Calculated properties

Cu3Au-type PtCu3 ([001] axis strained by +2.4%, remaining dimensions unchanged) was studied in r²SCAN, where its lowest optical phonon at the zone centre (negative if imaginary) equals 129.2 cm⁻¹.
Within SevenNet-l3i5 (machine-learned potential), Zn2Al2O5 [No. 194] (remark: without LO-TO splitting) is found to have a highest zone-center phonon of 709 cm⁻¹.
Within HSE06, Cs2Pb2Si2O7 [P-3m1] is found to have a calculated band gap of 4.45 eV.
Within PBEsol, NaSnAs [P63mc] (remark: doubtful: the gap is so narrow that the bands may be inverted) is found to have an electron effective mass of 0.24 electron masses.
Cs2AgGaF6 [No. 186] was studied in HSE06, where its calculated least direct gap equals 4.93 eV.
molybdomenite (lead selenite) was studied in HSE06, where its calculated band gap equals 4.02 eV. When it is measured, the band gap is 3.17 eV.
Cs6BiTeF [No. 216] was studied in r²SCAN, where its shear modulus equals 7 GPa and its Young's modulus equals 18 GPa.
sodium ditelluride [No. 55] was studied in r²SCAN+rVV10 with independent particles and HSE06's gap, where absorption reaches 1 per μm (remark: by direct transitions alone, 1.06 eV above the indirect gap), where its photon energy at which absorption reaches 1 per μm equals 1.77 eV.
Within PBEsol, fluorite-type scandium dihydride [No. 225] is found to have a volume of 8.8 Å³ per atom. Experimentally, it has a volume of 9.12 Å³/atom (diffraction).
KCdSb [P63/mmc] was studied in PBE, where its calculated band gap equals 0.00 eV.
Within r²SCAN+rVV10, Li7Ba2Au [R-3m] is found to have a volume of 28.1 Å³ per atom.
β-copper(I) tetraiodomercurate(II) was studied in HSE06+D3, where its formation energy equals -0.31 eV per atom.
Within r²SCAN, SrCaCu2O4 [No. 123] is found to have a density of 5.35 g/cm³, an energy above competing phases of 8 meV/atom and a cohesive energy of 4.85 eV/atom.
Cs2RbAlBr6 [No. 87] was studied in r²SCAN+rVV10, where its calculated band gap equals 4.18 eV.
Within r²SCAN, Lu3TlN [No. 221] is found to have a formation energy of -1.06 eV per atom.
Within PBEsol, CsCl-type PdMg is found to have a density of states within about 0.2 eV of the Fermi level of 0.430 states/eV per atom, a Drude plasma energy (mean over directions) of 7.561 eV and a resistivity times mean free path, ρλ (mean over directions) of 8.095 10⁻¹⁶ Ω m².
CsNaPtAs2 [Cmcm] was studied in HSE06, where its calculated band gap equals 0.95 eV.
MgZnSn [No. 216] was studied in PBE, where its density equals 4.77 g/cm³, its energy above competing phases equals 99 meV/atom, its cohesive energy equals 1.94 eV/atom and its states at Fermi level equals 0.20 per eV per atom.
Within PBE, yttrium orthovanadate [No. 141] (remark: without LO-TO splitting) is found to have a highest zone-center phonon of 878 cm⁻¹. As measured, YVO4 (I41/amd) has a highest zone-centre phonon of 891.1 cm⁻¹ (Raman).
Cs2SiF6 [Fm-3m] was studied in PBEsol, where its volume equals 19.2 Å³ per atom. Measurements on Cs2SiF6 (Fm-3m) find a volume of 19.52 Å³/atom (diffraction).
Pt2Cu2Ga [No. 139] was studied in r²SCAN, where its magnetic moment equals 0.00 μB per atom.
TaCo2Os [No. 123] was studied in r²SCAN, where its calculated band gap equals 0.00 eV.
Within r²SCAN, TaAu2 [No. 129] is found to have a density of 18.10 g/cm³, a cohesive energy of 5.03 eV/atom and a states at Fermi level of 0.35 per eV per atom.
Within r²SCAN, dysprosium borate [No. 2] is found to have a depth of the self-trapped hole's level of 2.45 eV and a hole self-trapping energy of 0.94 eV.